DFT results

| crystal | symmetry | system | method | remark | result | expt. |
|---|---|---|---|---|---|---|
| Al2NiCuCo4 | #65 | - | MACE-MPA-0 (machine-learned potential) | - | bulk modulus B0 164 GPa | - |
| InRh3 | #59 | (001) slab, t_film = 9.5 Å | HSE06 hybrid DFT | doubtful: it includes the strain energy of another functional's geometry | γ_surf 1.75 J m⁻² | - |
| stetindite (cerium(IV) orthosilicate) | - | p-type carriers | HSE06+SOC | - | Seebeck coefficient at 600 K and a carrier concentration of 1e+18 cm⁻³ 812 μV K⁻¹; Seebeck coefficient at 600 K and a carrier concentration of 1e+19 cm⁻³ 613 μV K⁻¹; Seebeck coefficient at 600 K and a carrier concentration of 1e+20 cm⁻³ 415 μV K⁻¹; Seebeck coefficient at 600 K and a carrier concentration of 1e+21 cm⁻³ 219 μV K⁻¹ | - |
| Ni2ZrCaAs2 | #194 | - | r2SCAN meta-GGA | - | unscreened Drude plasma energy 3.38 eV; minimum principal-axis bare plasma energy ħω_p,min 2.03 eV; lowest-energy plasmon 16.55 eV; opaque-surface solar absorptance α_sol 54 %; visible transmittance T_vis at a film thickness of 10 nm 36 %; spectral width of the hyperbolic regime 0.00 eV | - |
| P6/mmm TaB2(10-12) on Fm-3m SrTe(100) | - | - | r2SCAN+rVV10 with HSE06 band edges | this method failed a lab check: a barrier's change between two metals on one substrate | Schottky barrier to the conduction band 0.59 eV; Schottky barrier to the valence band 1.61 eV | - |
| FeSnIrO6 | P-31c | - | r2SCAN+U | - | electric field gradient (EFG) Vzz at iron nuclei 0.46 ×10²¹ V/m²; asymmetry parameter η of the Fe EFG tensor 0.00; electric field gradient (EFG) Vzz at tin nuclei 6.08 ×10²¹ V/m²; asymmetry parameter η of the Sn EFG tensor 0.00; electric field gradient (EFG) Vzz at oxygen nuclei -8.65 ×10²¹ V/m²; asymmetry parameter η of the O EFG tensor 0.49 | - |
| IrNaRbBr6 | #149 | - | r2SCAN+rVV10 | - | electron DOS effective mass 4.6 mₑ; effective density of states in the conduction band at room temperature 2.5e+20 per cm³; gap to the next-higher conduction band in the same spin channel 1.99 eV; valence-band hole effective mass 5.4 mₑ; valence band DOS mass 6.5 mₑ; effective density of states at the valence band edge at room temperature 4.2e+20 per cm³ | - |
| CaMgAu2 | R-3m | - | r2SCAN meta-GGA | - | unit-cell parameter a 4.656 angstrom; cell parameter along the c axis 14.10 angstrom; density 8.622 g/cm³; ⟨dNN⟩ 2.838 angstrom; shortest interatomic distance 2.773 angstrom | - |
| Au(110)/ML PdSe2 | - | - | r2SCAN+rVV10 with HSE06 band edges | this method failed a lab check: a barrier's change between two contacts, against spectra | Schottky barrier to the conduction band 0.826 eV; Schottky barrier to the valence band 1.42 eV | - |
| amorphous Al82Si12Hf6 oxynitride with 50% N | - | - | r2SCAN+rVV10 | a learned potential made the glass | glass-limit thermal conductivity at room temperature from Cahill's formula 1.4 W/mK; high-temperature k_min from the Cahill model 1.9 W/mK; longitudinal sound speed cL 8.20 km s⁻¹; transverse sound velocity 4.60 km s⁻¹ | - |
| GeV2O6 | #136 | - | r2SCAN+U | - | density 5.18 g/cm³; decomposition energy ΔEd (compound minus competing phases) 2 meV per atom | - |
| Al2TlKBr8 | #148 | - | r2SCAN shifted to the HSE06 gap+SOC | - | long-wavelength limit of the optical refractive index n∞ 1.79; electronic contribution to the dielectric constant 3.21; real part of the complex refractive index at 589 nm 1.83; long-wavelength Δn 0.012; birefringence at 589 nm 0.013; Vd 30 | - |
| AlLiSeS | #9 | - | r2SCAN meta-GGA | - | cell volume per atom 21.4 Å³/atom | - |
| Yb2Na4GeP4 | #9 | - | r2SCAN meta-GGA | - | Drude plasma frequency 0.79 eV; vF,rms 1.19 ×10⁵ m/s; figure of merit ρ0λ 193 ×10⁻¹⁶ Ω m²; smallest intraband plasma frequency 0.57 eV; largest principal plasma frequency 0.89 eV; ρ0λ along the best axis 165 ×10⁻¹⁶ Ω m² | - |
| Zn2Pd9Cr | #123 | - | r2SCAN meta-GGA | - | electric field gradient (EFG) Vzz at zinc nuclei 0.04 ×10²¹ V/m² | - |
| MgZr2Pt | - | (110) film, about 12 Å thick, with Cd for the outermost Mg | DFT (PBEsol) | - | workfunction 4.01 eV | - |
| NbNiIrGa | I-4m2 | - | r2SCAN+SOC | - | Nb orbital moment for magnetization along the a axis -0.004 μB; Ni orbital moment for magnetization along the a axis 0.024 μB | - |
| AlNi6V | #123 | - | r2SCAN meta-GGA | - | electric field gradient (EFG) Vzz at vanadium nuclei 0.91 ×10²¹ V/m²; asymmetry parameter η of the V EFG tensor 0.00; V quadrupolar coupling magnitude 1.14 MHz; highest zero-field quadrupole resonance frequency of the V nuclei 0.245 MHz; electric field gradient (EFG) Vzz at aluminum nuclei 0.04 ×10²¹ V/m²; asymmetry parameter η of the Al EFG tensor 0.00 | - |
| InPd5Sb | #123 | - | r2SCAN meta-GGA | - | ΔHf -0.51 eV atom⁻¹ | - |
| gamma-YDS | #14 | point defect F_O, at (0.29, 0.55, 0.14) on a 4e lattice site | HSE06 hybrid DFT | further charges may be stable | (-/+) charge transition level above the VBM 4.97 eV; (-/+) charge transition level below the CBM 1.75 eV | - |
| ZrSi2 | Cmcm | - | r2SCAN meta-GGA | - | computed band gap 0.00 eV | band gap 0 eV (metallic, no gap) |
| Sc5NSe4 | #87 | - | r2SCAN meta-GGA | metallic, and in good metals electrons carry most of the heat | ratio of bulk modulus to shear modulus 1.67; P-wave velocity VP 5.60 km s⁻¹; sound velocity vT (shear mode) 3.23 km s⁻¹; average sound speed v_avg 3.59 km s⁻¹; Debye temperature 402 K; minimum lattice thermal conductivity κ_min 0.95 W/mK | - |
| BiAl(BO3)2 | C2 | - | r2SCAN meta-GGA | - | max. k_t² 26.1 %; largest e33 over all crystal orientations 1.22 C/m²; max. clamped-film piezoelectric constant e31,f 0.96 C/m²; (e31,f²/ε)_max 13.0 GPa; largest squared coupling factor of the thickness-shear mode 26.4 %; clamped-film sensing figure of merit 13.65 GV/m | - |
| CuIr3Y2 | #194 | - | r2SCAN meta-GGA | - | density 12.97 g/cm³; decomposition energy ΔEd (compound minus competing phases) 62 meV per atom; E_coh 6.26 eV atom⁻¹; electronic DOS g(EF) 0.82 per eV per atom | - |
| BaCu2F8 | C2 | - | r2SCAN meta-GGA | - | cell volume per atom 15.5 Å³/atom | - |
| Sc2NbRu3 | Cmmm | - | r2SCAN meta-GGA | - | G 91.3 GPa; Young's modulus 235 GPa; Poisson ratio 0.29; density 8.35 g/cm³; bulk modulus −V(∂P/∂V) 184 GPa; universal anisotropy index A^U 0.31 | - |
| 2H-CuScO2 | P63/mmc | O vacancy | r2SCAN with HSE06 band edges | further charges may be stable | photoluminescence linewidth at room temperature for recombination of a conduction-band electron with the defect in charge state +1 0.43 eV | - |
| ordered GeSe0.875S0.125 | #2 | calculated at 600 K | r2SCAN+rVV10 | - | phononic part of the thermal conductivity 1.9 W/mK; lattice contribution to thermal conductivity in the isotopically pure limit 1.9 W/mK; lattice thermal conductivity at a grain size of 100 nm 1.6 W/mK; lattice thermal diffusivity 1.1 mm²/s; isochoric volumetric heat capacity 1.75 MJ/(m³ K); heat-capacity-weighted anharmonic phonon linewidth as a percentage of frequency 2.3 | - |
| ethanedinitrile (C2N2) | #61 | at a pressure of 2 GPa | HSE06+BSE | - | binding energy E_bind of the lowest momentum-direct exciton 2.941 eV; lowest bright exciton energy 4.163 eV; BSE refractive index at 589 nm 1.742 | C2N2 (Pbca): refractive index 1.462 (film, at 670 nm, 100 K, two-laser interferometry) |
| CdAg2GeS4 | #121 | +2% [100] uniaxial strain, lateral dimensions fixed | HSE06 hybrid DFT | - | minimum optical phonon frequency ω_min at the Γ point (imaginary modes negative) 43.12 1/cm | - |
| Ba4B2ON4 | #64 | (001) slab, Ba termination above 2 N, from the bulk band edges | HSE06 hybrid DFT | - | conduction band minimum below the vacuum level -0.04 eV | - |
| Bi2ScGaO6 | P21/c | - | r2SCAN meta-GGA | - | bulk modulus B0 176 GPa | - |